DFT results

r2SCAN+U gives MoVSc₂O₆ (space group R3, no. 146) a modulus of rigidity (G) of 71.8 GPa, a Young's modulus of elasticity of 192 GPa, a Poisson's ratio ν of 0.34, a crystal density of 4.86 g/cc, a bulk modulus −V(∂P/∂V) of 199 GPa and an A^U of 0.17.

HSE12s gives FeTeO₃F(001) surface (space group P2₁/c, no. 14) (6.2 Å thick layer) (remark: not the ground state) an E_vac − E_CBM of 3.3 eV.

r2SCAN+U and HSE06 gives FeCuTeO₆ (space group P4₂nm, no. 102) a band center of the strongest IR absorption of 452 cm⁻¹, an infrared intensity IIR of the strongest IR-active phonon of 2649 km/mol, a total integrated IR intensity of 9302 km/mol and a highest polar LO phonon frequency of 736 cm⁻¹.

r2SCAN+rVV10 gives an Y₃Ge₄(001) (Cmcm)/Ge₂ON₂(100) (Cmc2₁) junction a shortest interatomic distance across the interface of 2.07 Å and an interfacial dipole of -4.18 eV.

DD-RSH-CAM predicts that antisite Mg on the Sn sublattice (Mg_Sn) in MgSnN₂ (magnesium tin nitride) (space group I-42d, no. 122) (remark: further charges may be stable) has a transition level ε(0/−) measured from the VBM of 1.09 eV, a transition level ε(0/−) measured down from the CBM of 1.48 eV, a transition level ε(−/2−) measured from the VBM of 1.76 eV and a transition level ε(−/2−) measured down from the CBM of 0.81 eV.

r2SCAN predicts that type-I clathrate Na₄Si₂₃(110) surface (terminated by Na (out of NaSi) over 2 Si) has a work function of 3.6 eV.

r2SCAN gives MnSbSe (space group P21/c) a formation energy from the elements of -0.4 eV/atom.

r2SCAN+rVV10 gives LaSbTe (space group P4/nmm, no. 129) (remark: has imaginary modes; without LO-TO splitting) a maximum zone-center phonon frequency (no LO-TO splitting) of 140 cm⁻¹.

r2SCAN gives Cr3Rh7 (space group C2/m) a bulk modulus B0 of 224 GPa.

r2SCAN gives ZrSiAs₂ (space group Pm, no. 6) a density of states at the Fermi energy of 0.014 per eV per atom.

r2SCAN+SOC gives HgCu₂SiTeS₃ (space group Cm, no. 8) (remark: The undoped crystal's own electrons and holes change the coefficient by 10 μV/K or more up to 10¹⁸ per cm³ at 600 K and up to 10¹⁹ at 900 K, and the second set's often at heavier doping and lower temperature too. Those values, of which some even have their sign reversed, hang on the gap, and on giving electrons and holes the same relaxation time. r2SCAN usually makes a gap too narrow. HSE06 gives these bands a gap of 1.21 eV) an undoped thermopower at 300 K with ∇T along the direction of best electrical conduction of -275 μV K⁻¹, an undoped thermopower at 600 K with ∇T along the direction of best electrical conduction of -164 μV K⁻¹, an undoped thermopower at 900 K with ∇T along the direction of best electrical conduction of -136 μV K⁻¹, an intrinsic S at T = 300 K along the principal axis with the second-largest σ of -608 μV K⁻¹, an intrinsic S at T = 600 K along the principal axis with the second-largest σ of -374 μV K⁻¹ and an intrinsic S at T = 900 K along the principal axis with the second-largest σ of -282 μV K⁻¹.

r2SCAN predicts that AlSrBaSbO₆ (space group F-43m, no. 216) has a magnetic moment per atom of 0.0 μB per atom.

r2SCAN gives EuLa₂S₄ (space group I-42d, no. 122) a conduction-band effective mass parallel to the ab plane of 0.48 m0 and an effective electron mass in the c direction of 1.0 m0.

r2SCAN+rVV10 with HSE06 band edges predicts that F-43m BP(110) on F-43m TaRuSb(110), fit 2 has a valence band discontinuity ΔEv (positive if higher in BP) of 0.311 eV and a conduction band discontinuity ΔEc (positive if higher in BP) of 1.01 eV.

LDA predicts that AgPN₂ (space group I-42d, no. 122) has a mean electronic dielectric constant ε∞ of 6.098, a long-wavelength index of refraction (isotropic average) of 2.469 and a linear birefringence (e-ray index minus o-ray index) of -0.067.

GW (G₀W₀@r2SCAN) gives CdMg₂SeS₂ (space group Cmc2₁, no. 36) a calculated energy gap of 4.1 eV.

r2SCAN gives the (001) surface of WSb2O6 (space group P-1) (ending in 4 O over 4 Sb, from the bulk band edges) a surface ionization potential of 7.2 eV.

r2SCAN predicts that Ta₂BaK₂O₇(001) surface (space group I4/mmm, no. 139) has a surface ionization potential of 4.2 eV.

r2SCAN predicts that Sc2W4Al3C3 (space group C2/c) has a density of states at the Fermi energy of 0.52 per eV per atom.

HSE06 predicts that a Ta atom occupying a Hf site (Ta_Hf) in amorphous La–Hf–O (18.2 at.% La, 18.2 at.% Hf and 63.6 at.% O) (mean value for the sites sampled) (remark: this method missed its lab check; a learned potential made the glass; only 2 of 6 sites gave a value) has a vertical transition level (0 → -1) relative to the valence band maximum of 5.41 eV and a vertical transition level (0 → -1), depth below the conduction band minimum of 0.02 eV.

r2SCAN gives Lu₄Sr₃O₉ (space group R32, no. 155) a bulk modulus divided by modulus of rigidity of 2.19, a longitudinal wave speed cL of 5.20 km/s, a transverse sound velocity of 2.77 km/s, an average sound velocity of 3.09 km/s, a Debye temperature θD of 371 K and a minimum lattice thermal conductivity of 0.97 W/m·K.

HSE06+BSE predicts that Li₂O (lithium oxide) (space group Fm-3m, no. 225) has a binding energy of the first direct exciton of 0.968 eV, a first bright exciton energy EX of 6.145 eV and a n at 589 nm including e–h interaction of 1.825. Measurements on it find a refractive index of 1.644 (at 589.3 nm, 293 K).

r2SCAN+rVV10 predicts that hexagonal LaBr3 (space group P63/m) has a calculated direct gap Eg^dir of 3.61 eV. Measurements on LaBr3 (P63/m) find a band gap of 5.9 eV.

r2SCAN predicts that W₃Sc₂N₆ (space group P6₃/mmc, no. 194) has a crystal density of 9.94 g/cc, a crystal binding energy relative to isolated atoms of 6.43 eV/atom and a Fermi-level density of states of 0.176 per eV per atom.